With DFT (PBEsol), we obtain for rhombohedral VGe2Sb(11-20) surface [R3m] (3.6 Å thick film) a mean distance to the nearest neighbour of 2.521 Å, a distance between the film's outermost nuclei of 2.917 Å and a shortest distance between two atoms of 2.470 Å. With DFT (r2SCAN), we obtain for orthorhombic NbBeH [Cmcm] a formation energy of -0.36 eV/atom. With DFT (PBEsol), we obtain for TiVCN [P3m1] a lowest optical phonon at the zone centre (negative if imaginary) of 196.7 cm⁻¹. With DFT (r2SCAN), we obtain for Na3NbS4 [I-43m] a density of 2.64 g/cm³, an energy above competing phases of 35 meV/atom and a cohesive energy of 3.97 eV/atom. With PBEsol against the same mixture, we obtain for tetragonal KNi2Se2 [I4/mmm] (compare: mixture) an energy in PBEsol above the mixture of its competing phases of 25 meV per atom. With PBE with spin-orbit coupling, by independent particles and with the shift to HSE06's gap, at long wavelengths, we obtain for rhombohedral Cs2BiReO6 [R3m] (gap: HSE06, wavelength: 589, thickness: 500) a long-wave refractive index by independent particles with spin-orbit coupling of 1.93 and a long-wave birefringence by independent particles with spin-orbit coupling of 0.019. With PBE+D3(BJ), we obtain for a freestanding sheet of trigonal zirconium ditelluride (ZrTe2) [P-3m1] (4L) a cleavage energy of 0.61 J/m2. Calculations on Li2CdSiS4 [Pmn21] with an optimally tuned hybrid (PBE-based, with a spin-orbit correction) yield a calculated excess of the least direct gap over the band gap, by the optimally tuned hybrid of 0.03 eV. With DFT (PBEsol), we obtain for CaCu4P2 [R-3m] (compare: structure) a volume in PBEsol of 14.35 Å³ per atom and a formation energy in PBEsol of -0.450 eV per atom. With r²SCAN with independent particles and HSE06's gap, we obtain for tetragonal CdTiS3 [I-42d] an electronic permittivity by independent particles of 5.98, a Abbe number of 5.6, a spread of the onset of absorption between polarisations of 0.01 eV, a limiting solar efficiency of a film 500 nm thick of 6.1 % and an absorption coefficient at 589 nm of 0.00 per μm. With DFT (PBEsol), we obtain for B2 ruthenium aluminide a density of states within about 0.2 eV of the Fermi level of 0.778 states/eV per atom, a mean Fermi velocity of 5.671 10⁵ m/s, a Drude plasma energy (mean over directions) of 7.900 eV and a resistivity times mean free path, ρλ (mean over directions) of 5.506 10⁻¹⁶ Ω m². Calculations on cubic Os4AlSi3 [Im-3m] with DFT (r2SCAN) yield a volume of 12.8 Å³/atom. With PBE+rVV10L, we obtain for fluorite-type CoSi2 [Fm-3m] (-0.75% uniaxial strain along [001]) a lowest optical phonon at the zone centre (negative if imaginary) of 327.3 cm⁻¹. Calculations on cubic W3Ni [Pm-3m] with EAM (force field) (remark: without LO-TO splitting) yield a highest zone-center phonon frequency of 183 cm-1. With DFT (r2SCAN), we obtain for tetragonal Ar3Rb2K4Te3 [I4/mmm] a density of 3.04 g/cm³, an energy above competing phases of 33 meV/atom and a cohesive energy of 1.88 eV/atom. Calculations on t-hafnia with DFT (PBEsol) (remark: doubtful) yield a static dielectric constant of 61.4. As measured, HfO2 (phase not stated) has a static permittivity of 21 (approximate value). Calculations on cubic YAuSb [F-43m] with DFT (r2SCAN) yield a density of 8.71 g/cm³, an energy above competing phases of 190 meV/atom, a cohesive energy of 4.17 eV/atom and a states at Fermi level of 0.69 per eV per atom. Calculations on the (110) surface of MoC [F-43m] (4.9 Å film) with DFT (PBE) yield a work function of 4.71 eV. In the lab, MoC (phase not stated) shows a work function of 3.8 eV. With DFT (r2SCAN), we obtain for cubic LiAl3P2S2 [F-43m] a net magnetic moment of 0.00 μB/atom. Calculations on tetragonal BaZrN2 [P4/nmm] with DFT (r2SCAN) yield a calculated least direct gap of 1.47 eV. In experiments on it, the smallest direct gap is 1.99 eV (298 K, diffuse reflectance). Calculations on monoclinic niobium ditelluride [C2/m] (+1.6% equibiaxial strain in (001), other strain components zero) with r²SCAN+D3(BJ) yield a calculated band gap of 0.00 eV. Experiment gives unstrained NbTe2 (C2/m) a band gap of 0 eV (a metal, no gap). Calculations on tetragonal BeSi2P2 [I4_1/amd] with DFT (r2SCAN) yield a volume of 17.4 Å³/atom. Calculations on monoclinic HgZn3Ge2S8 [C2] with DFT (r2SCAN) yield a density of 4.26 g/cm³, an energy above competing phases of 14 meV/atom and a cohesive energy of 3.20 eV/atom. Calculations on trigonal SrCa2F6 [P-3m1] with evGW0 yield a calculated band gap of 11.63 eV. Calculations on orthorhombic SrCaZnBiAs [Pnma] with hybrid DFT (HSE06) yield a density of 5.64 g/cm³ and an energy above competing phases of 19 meV/atom. With DFT (r2SCAN), we obtain for tetragonal Au4Al [P4/mnc] a formation energy of -0.11 eV/atom. Calculations on Al4As3Sb [I-42m] with PET-OMAD-S (machine-learned potential) yield a formation energy of -0.34 eV/atom. With DFT (PBEsol), we obtain for rock-salt lead selenide (remark: without LO-TO splitting) a highest zone-center phonon frequency of 54 cm-1. Experiment gives PbSe (Fm-3m) a zone-centre TO phonon of 44 cm⁻¹ (300 K). Calculations on Co2Ni2CuBe2 [I4/mmm] with DFT (r2SCAN) yield a formation energy of -0.11 eV/atom. Calculations on tetragonal Hf2Au [I4/mmm] with WC yield a density of states within about 0.2 eV of the Fermi level of 0.364 states/eV per atom and a mean Fermi velocity of 4.939 10⁵ m/s. Calculations on the (010) surface of In3Ga2As5 [Cm] (6.4 Å film) with PET-OMAD-S (machine-learned potential) yield a surface energy of 0.57 J/m2. Calculations on Li4Ni9B6 [C222] with DFT (PBE) yield a density of 5.77 g/cm³, a cohesive energy of 4.86 eV/atom and a states at Fermi level of 0.27 per eV per atom.